Calculated properties

| Crystal | Symmetry | System | Theory | Remark | Result | expt. |
|---|---|---|---|---|---|---|
| scheelite LuNbO4 | I41/a | O vacancy, in the growth that favours it most | r2SCAN with HSE06 band edges | further charges may be stable | E_f(q = +2, E_F = E_VBM) -5.55 eV; E_f(q = +1, E_F = E_VBM) -2.24 eV; E_f(q = 0, E_F = E_VBM) 1.77 eV | - |
| InAgP2Se6 | P-31c, no. 163 | hole carriers | HSE06 with spin–orbit coupling | - | maximum S²σ/τ at 300 K 15 ×10¹⁰ W/(m K² s); maximum S²σ/τ at 600 K 25 ×10¹⁰ W/(m K² s); maximum S²σ/τ at 900 K 29 ×10¹⁰ W/(m K² s) | - |
| Tl2Ag3P3O12 | C2/c, no. 15 | - | DFT-r2SCAN | - | hull distance 1 meV per atom; E_coh per atom 4.40 eV per atom; crystallographic density D_x 6.57 g/cm^3; ΔE_f with SOC -1.538 eV per atom | - |
| CoTmC | P4_2/mmc, no. 131 | - | DFT-r2SCAN | - | DOS at E_F 0.29 per eV per atom | - |
| AgTe | Pnma | - | DFT-PBE | - | a-axis length 20.117 Å; cell length c 4.837 Å | a = 20.1, b = 8.882, c = 4.614 Å (diffraction, on the paper's own axes) |
| La2Cr4Si3GeC2 | I4mm | - | DFT-HSE06 | doubtful: it includes the strain energy of another functional's geometry | formation energy from the elements -0.25 eV per atom | - |
| VZnAs2O7 | P2_1/c, no. 14 | - | r2SCAN+U | - | average Bader volume per Zn atom 10.3 Å^3; average Bader volume per V atom 7.9 Å^3; average Bader volume per As atom 11.3 Å^3; average Bader volume per O atom 14.4 Å^3 | - |
| P2Se | P2_1/m, no. 11 | evaluated at temperature T = 300 K | r2SCAN+rVV10 | - | median velocity of phonons carrying heat along the best-conducting direction 2.5 km/s; median heat-carrier lifetime in the most thermally conductive direction 12 ps | - |